First-principles data

B19 MoIr; r2SCAN; energy of formation -0.3 eV per atom
Ta2MoBC2 [Cmcm]; PBEsol; energy of formation -0.7 eV per atom
CaScSiH [P-6m2]; LDA; lowest optical phonon at the zone centre (negative if imaginary) 119.5 cm⁻¹
Ba2PBr [R-3m]; r2SCAN+rVV10; volume 37 Å³ per atom
Li2Pb2Te3 [P-3m1]; r2SCAN; density 6.35 g/cm³; energy above competing phases 55 meV/atom; cohesive energy 2.97 eV/atom
Rb2P2S6 [Immm]; r2SCAN+rVV10; density-of-states mass of the electrons 1.97 mₑ; electron mass in the lightest direction 0.61 mₑ; electron mass in the heaviest direction 2.82 mₑ; electrons' distance to the next band at their edge 1.22 eV; density-of-states mass of the holes 3.35 mₑ; hole mass in the lightest direction 0.60 mₑ
PtNiGeSi [Pm]; r2SCAN; theoretical band gap 0.0 eV
Ta5Ni2Ge3 [P21/m]; r2SCAN; density 13.34 g/cm³; energy above competing phases 75 meV/atom; cohesive energy 6.42 eV/atom; states at Fermi level 0.54 per eV per atom
SnCSi10 [Pm]; HSE06 (remark: doubtful: the step to a band edge, which was taken from another method's bands, may not hold here); theoretical band gap 0.0 eV
Li2Nd2Ti3O10 [P21/c]; r2SCAN, of the electrons alone, at long wavelengths; refractive index 2.224; birefringence 0.107
PbCuI3 [R-3]; r2SCAN+rVV10; bulk modulus 17 GPa
AcAgO3 [Pm-3m]; r2SCAN; net moment 0.0 μB per atom
RbNaZn3O4 [Cm]; r2SCAN; Fröhlich coupling α of the electrons 1.48; binding of the electrons' large polaron 79.0 meV; Fröhlich coupling α of the holes 4.97; binding of the holes' large polaron 276.8 meV; mean energy of the longitudinal polar phonons 53 meV; electronic permittivity behind the polarons 3.73
CdBrF [P4/nmm]; r2SCAN; theoretical least direct gap 2.84 eV
Na3La3Sn2S8 [R3m]; HSE06; theoretical band gap 1.3 eV
wurtzite MnO, double counting: following, kelvin: 600; PBEsol+DMFT at 600 K; magnetic ions' share of the states at the poorer edge of the gap by DMFT, taken as 0 if there is no gap or a wide band sets it 0.0 %; mean lasting moment of the Mn atoms by DMFT 4.8 μB
RbOH [Pnma]; r2SCAN; net moment 0.0 μB per atom
In2AlAs2Sb [I-4m2]; r2SCAN; energy of formation -0.4 eV per atom
Mn2VF6 [P-31m]; PBE; largest atomic moment 4.17 μB; magnetisation 0.71 T; lead of parallel spins over the best other order -37 meV per magnetic atom
cubic Na3SbSe4, ε_biax = +1.5% in the (001) plane; PBEsol; volume 26 Å³ per atom [observed: unstrained Na3SbSe4 (I-43m): volume 26.38 Å³/atom (diffraction)]
orthorhombic YMnO3 [Pnma]; PBEsol+DMFT at 600 K; magnetic ions' share of the states at the poorer edge of the gap by DMFT, taken as 0 if there is no gap or a wide band sets it 67 %; mean lasting moment of the Mn atoms by DMFT 3.9 μB
CdSe, (10-10) film, about 8 Å thick, with S for the outermost Se; PBE; mean distance to the nearest neighbour 2.519 Å; height between the outermost atoms 5.086 Å; distance from a replaced site to the nearest atom of the rest of the film 2.446 Å
CoAlO3 [R3c]; r2SCAN; energy of formation -2.3 eV per atom
HfSb [P63/mmc]; r2SCAN+rVV10; net moment 0.0 μB per atom